Computed values

formula	space group	system	experimental value	functional	remark	result
PdTe	R3m	-	-	r²SCAN	-	magnetization M 0.00 μB/atom
SrAuSb	P63/mmc	-	-	GGA-PBEsol	without LO-TO splitting	highest phonon wavenumber at q = 0 (without LO–TO splitting) 156 1/cm
BaNiTe2	P4/nmm	-	-	r2SCAN+rVV10	-	volume per atom 28.9 A^3/atom
bcc Nb	-	-	plasma energy 7.21 eV (from infrared Drude fit, optical), product of resistivity and mean free path 3.72 10⁻¹⁶ Ω m² (the material constant of Mayadas et al.)	LDA	-	DOS within ~0.2 eV of E_F 1.467 states/eV per atom; mean carrier speed at the Fermi energy 5.775 10⁵ m/s; isotropically averaged Drude plasma energy 9.523 eV; mean ρ_0 × λ over crystal directions 3.813 10⁻¹⁶ Ω m²
cubic GaSb	-	-	longitudinal speed of sound 4.3 km/s, transverse speed of sound 2.52 km/s, Debye temperature 265 K (bulk value)	GGA-PBE	-	polycrystalline longitudinal sound velocity 3.950 km/s; shear sound speed (polycrystalline) 2.289 km/s; Debye temperature Θ_D from the average sound velocity 243.3 K
Sr2ZnO2Br2	I4/mmm	-	-	HSEsol	-	theoretical energy band gap 3.22 eV
4H-Ag	-	-	a = 2.886, c = 10 Å (diffraction); Ag (cubic close-packed, Fm-3m): density 10.5 g/cm³	GGA-PBE	-	cell length a 2.940 Å; c-axis length 9.545 Å; mass density 10.03 g cm⁻³; average distance from each atom to its closest neighbor 2.928 Å; mean separation ⟨d⟩ between silver and its 12 closest neighbors 2.934 Å
Li7Ag5S6	C2	-	-	r2SCAN+rVV10	-	mass density 4.16 g cm⁻³; E_coh 3.44 eV atom⁻¹
Hf3S2Se2Te2	C2/m	sheet, 1 layer	-	r2SCAN+D3(BJ)	doubtful: the gap is so narrow that the bands may be crossed or inverted	theoretical energy band gap 0.03 eV
TaWTi2	F-43m	constrained to the TaWMo2 lattice	-	SevenNet-l3i5 (machine-learned potential)	-	frequency of the lowest Γ-point optical mode (negative values denote imaginary frequencies) 90.26 1/cm
LiHS·H2O	Pmn21	-	-	optB86b-vdW	-	volume per atom 12.3 A^3/atom
Ca2CoNi3	R-3m	-	-	GGA-PBE	-	formation enthalpy -0.10 eV atom⁻¹
D022-TiGa3	-	-	a = 3.789, c = 8.734 Å (D022)	GGA-PBEsol	-	mass density 7.014 g cm⁻³; average distance from each atom to its closest neighbor 2.648 Å; cell length a 3.745 Å; c-axis length 8.677 Å; mean bond length between the Ga site and its 12 nearest neighbours 2.793 Å
perovskite KMgF3	Pm-3m	-	-	GGA-PBEsol	-	effective mass of electrons 0.51 m₀
InTe	R3m	atomically thin sheet, 2-layer	-	RPBE+D3	-	cleaving energy 0.24 J m-2
TiO2	Pnnm	-	TiO2 (P42/mnm): volume 10.41 Å³/atom (diffraction)	r²SCAN	-	volume per atom 11.7 A^3/atom